Y₃InN (space group Pm-3m, no. 221), +1.5% biaxial strain in the (001) plane / r2SCAN+SOC / volume 22.8 A^3/atom
BaCuBi (space group P63/mmc) / r²SCAN / volume 30.9 A^3/atom; vs measured: volume = 30.43 Å³/atom (diffraction)
cinnabar (HgS) (space group P3221), +0.75% biaxial strain in the (11-20) plane / r2SCAN+D3(BJ) / volume 24.4 A^3/atom; vs measured: unstrained HgS (P3221): volume = 23.55 Å³/atom (diffraction)
Nb₂VRh (space group P4/mmm, no. 123) / WC / volume 15.5 A^3/atom